Simulation summary

In the lab, Sr2TiO4 (I4/mmm) shows a thermal conductivity of 2.9 W/(m K) (film, 200 nm, along c, 295 K, time-domain thermoreflectance). Ruddlesden-Popper Sr2TiO4 [I4/mmm] (ε_biax = +1.5% in the (110) plane) was studied in PET-OMAD-S (machine-learned potential), where its lowest optical phonon at the zone centre (negative if imaginary) equals 96.79 cm⁻¹, its mean lattice thermal conductivity at 300 K equals 4.219 W/(m K), its lattice thermal conductivity across the c axis at 300 K equals 4.947 W/(m K), its lattice thermal conductivity along the c axis at 300 K equals 2.763 W/(m K) and its mean lattice thermal conductivity at 300 K with a single isotope of each element equals 4.229 W/(m K).
Within BEEF-vdW, Ti2S2SeTe [P3m1] is found to have a lowest optical phonon at the zone centre (negative if imaginary) of 24.35 cm⁻¹.
Within PET-MAD-S 1.6+D3(BJ) (machine-learned potential), IFCl2 [P-1] is found to have a lowest optical phonon at the zone centre (negative if imaginary) of 44.46 cm⁻¹.
Within rVV10, F [C2/m] (at 4.5 GPa) is found to have a lowest optical phonon at the zone centre (negative if imaginary) of 116.4 cm⁻¹.
CdGaAsSe [R3m] (on the lattice of CdGaAsS) was studied in r2SCAN, where its lowest optical phonon at the zone centre (negative if imaginary) equals 37.37 cm⁻¹.
Within PET-OMat-S (machine-learned potential), CrZrWN3 [P3m1] is found to have a lowest optical phonon at the zone centre (negative if imaginary) of 62.06 cm⁻¹.
Sc2ZnO4 [R3m] was studied in PBEsol, where its lowest optical phonon at the zone centre (negative if imaginary) equals 91.51 cm⁻¹.
Ca4Cu3AuGa2 [Cm] was studied in r2SCAN, where its lowest optical phonon at the zone centre (negative if imaginary) equals 62.53 cm⁻¹.